First-principles data

formula  symmetry  case  method  remark  result  experiment
AlHf₂N MAX phase  P6₃/mmc, No. 194  -  r2SCAN meta-GGA  -  wavenumber of the lowest-lying optical phonon at the Brillouin zone centre (negative if imaginary) 60.34 cm⁻¹  -
CaO₁₂Sn₃Ti₄  Pmmn, No. 59  -  HSE06 hybrid DFT  -  theoretical minimum direct band gap 2.45 eV  -
Sr2Au2BiAs  P-6m2  -  HSE06 hybrid DFT  -  theoretical bandgap energy 0.00 eV  -
BrFr₆ISe₂  P6̄m2, No. 187  under biaxial strain of +2% in the (0001) plane  r2SCAN meta-GGA  without LO-TO splitting  top zone-centre optical mode 138 cm⁻¹  -
Ra2HoCu2CoO7  Pmmm  -  r²SCAN+U  4f levels left out  theoretical bandgap energy 0.35 eV  -
Ag₂KPS₄  I4̄2m, No. 121  -  PBE+D3  -  lattice parameter a 6.596 Å; c 8.070 Å  a = 6.647, c = 8.169 Å (diffraction)
TmPt3  Pm-3m  -  r2SCAN meta-GGA  4f levels left out  theoretical Eg (with SOC) 0.00 eV  -
BiCuO₂  P2₁/m, No. 11  -  HSE06 + spin-orbit coupling  -  S (undoped, 900 K) -623 μV K⁻¹  -
CaO₄Rh₂  Fd3̄m, No. 227  at 600 kelvin  r2SCAN meta-GGA  -  frequency at 50% cumulative lattice thermal conductivity for 100 nm grains 93 cm⁻¹; frequency at 90% cumulative lattice thermal conductivity for 100 nm grains 248 cm⁻¹  -
KS₆TaU  P312, No. 149  -  r²SCAN+rVV10  -  enthalpy of formation -1.26 eV/atom  -
C28H12F4N4O2S2  P-1  at 3 GPa  r²SCAN+D4  doubtful  average electron effective mass 1.31 m₀  -
MoPt2-type Pt₂V  -  under biaxial strain of -1% in the (001) plane  HSE06 hybrid DFT  -  mean atomic volume 14.1 A^3/atom  unstrained Pt2V (Immm): volume 14.39 Å³/atom (diffraction)
CuScSnSe3  P21/m  -  HSE06 hybrid DFT  -  theoretical bandgap energy 1.37 eV  -
CsDyS4  P4/nbm  Br on S's site  r²SCAN+rVV10 with HSE06 band edges  -  no-phonon line energy for electron trapping by the defect in charge state 0 1.25 eV; Franck–Condon shift for electron capture at charge 0 0.40 eV; mean phonon energy Eph for capture of an electron by the 0 charge state 29 meV; Huang–Rhys factor S (lower bound, electron capture, q = 0) 13.7; classical NMP barrier (e⁻ capture, initial charge state 0) 0.45 eV; PL peak position for radiative electron capture by the 0 charge state 0.85 eV  -
MnO₆Sc₂Ti  R3, No. 146  -  r²SCAN+U  -  B/G ratio 2.33; longitudinal sound velocity 8.11 km s⁻¹; shear wave velocity 4.24 km s⁻¹; average elastic wave velocity vm 4.74 km s⁻¹; Debye temperature 629 K; κph,min 1.8 W m-1 K-1  -
AuBa₂Pd₃  R3̄m, No. 166  -  r2SCAN meta-GGA  -  Fermi-level density of states 0.57 per eV per atom  -